Calculated properties

With r2SCAN+rVV10, we obtain for amorphous Ge43Se40S17 (at.%) (remark: a learned potential made the glass; this method failed its lab check; its conductivities tend to be low) a thermal conductivity at 100 K from Allen-Feldman theory of 0.170 W/(m K), a thermal conductivity at 150 K from Allen-Feldman theory of 0.184 W/(m K), a thermal conductivity at 200 K from Allen-Feldman theory of 0.190 W/(m K), a thermal conductivity at 250 K from Allen-Feldman theory of 0.193 W/(m K), a thermal conductivity at 400 K from Allen-Feldman theory of 0.197 W/(m K) and a thermal conductivity at 500 K from Allen-Feldman theory of 0.198 W/(m K).
With WC, we obtain for SnMgS2 (space group I-42d) a computed band gap of 0.65 eV.
Calculations on Rb2AmO4 (space group I4/mmm) with r2SCAN shifted to the HSE06 gap yield a computed absorption onset relative to the band gap of 0.34 eV, an absorption threshold for vertical transitions at α = 10 μm⁻¹ of 2.35 eV, an α_direct at λ = 589 nm of 2.8 per μm and a photovoltaic efficiency limit of a 0.5 μm film from direct optical transitions of 17.7 %.
Calculations on Co3Al2Si3O12 garnet with BLYP yield a formation energy per atom of -2.25 eV atom⁻¹.
Calculations on LiZrRhPb (space group F-43m) with revTPSS yield a me* of 2.37 m_e.
Calculations on CoZr6Br15 (space group Im-3m) with r2SCAN+rVV10 shifted to the HSE06 gap yield a refractive index in the long-wavelength limit of 2.48, an electronic contribution to the dielectric constant of 6.17, an optical constant n at 589 nm of 2.79, an absorption threshold for vertical transitions at α = 1 μm⁻¹ of 1.69 eV, a computed absorption onset relative to the band gap of 0.00 eV and an absorption threshold for vertical transitions at α = 10 μm⁻¹ of 1.98 eV.
With r²SCAN, we obtain for a disordered solid solution of Sc1.25Lu0.75O3 (space group Ia-3) an average Sc–O bond length of 2.14 Å and an average Lu–O bond length of 2.21 Å.
Calculations on La4MgAgZn2 (space group R-3m) with r²SCAN yield a number of electrons in occupied 5d states per La atom of 2.6, a barycentre of the filled part of the La 5d band referenced to the Fermi energy of -1.45 eV, a number of electrons in occupied 4f states per La atom of 0.1, a barycentre of the filled part of the La 4f band referenced to the Fermi energy of -0.96 eV, a number of electrons in occupied 4d states per Ag atom of 9.7 and a barycentre of the filled part of the Ag 4d band referenced to the Fermi energy of -5.22 eV.
Calculations on ZrPdAgAu (space group Pmn2_1) with r²SCAN yield a magnetic moment of 0.00 μB per atom.
With r²SCAN, we obtain for BaCu2Se2 (space group Pnma) (-1.2% biaxial strain in the (001) plane) an a-axis length of 9.472 Å, a cell parameter along the b axis of 4.146 Å, a c lattice constant of 10.88 Å, a ρ of 6.568 g/cm³, a mean nearest-neighbour distance of 2.610 Å and a shortest center-to-vertex distance in the Cu coordination polyhedron of 2.430 Å. In the lab, BaCu2Se2 (Pnma) shows a = 9.595, b = 4.208, c = 10.773 Å (diffraction, on the paper's own axes).
With r²SCAN, we obtain for Y2CuP2 (space group P6_3/mmc) a formation energy per atom of -1.45 eV atom⁻¹.
Calculations on a native Ca interstitial in dicalcium hexaborate (space group P2_1/c) (in the growth environment that most promotes this defect) with r2SCAN with HSE06 band edges yield a formation energy (EF = Eg/2) of 2.80 eV.
With r²SCAN, we obtain for Nb2Co2In (space group Cmmm) an atomic volume of 16.0 Å³ per atom.
Calculations on GeNb(PO4)3 (space group R3c) with r²SCAN yield a computed smallest direct gap of 3.65 eV.
Calculations on a vacancy on the O sublattice in Ba(NO3)Cl (space group Pnma) (8d: 0.07, 0.55, 0.35) with r2SCAN with HSE06 band edges (remark: further charges may be stable) yield a zero-phonon line for electron capture in charge state +1 of 3.59 eV, a Franck–Condon shift for electron capture at charge +1 of 1.68 eV, an avg. phonon energy (e⁻ capture at q = +1) of 113 meV, a classical barrier for electron capture by multiphonon emission at a center of charge +1 of 0.55 eV, a luminescence band maximum for radiative capture of an electron by the defect with charge +1 of 1.92 eV and an emission FWHM at 300 K for electron capture in charge state +1 of 1.04 eV.
Calculations on Sr2MgBiSb (space group Cmc2_1) with r2SCAN+rVV10 yield a slope of Eg versus pressure of -85.9 meV/GPa, a computed volume deformation potential of the band gap aV of 2.73 eV, a computed direct band gap deformation potential ∂Eg,dir/∂ln V of 3.03 eV and a K of 31.7 GPa.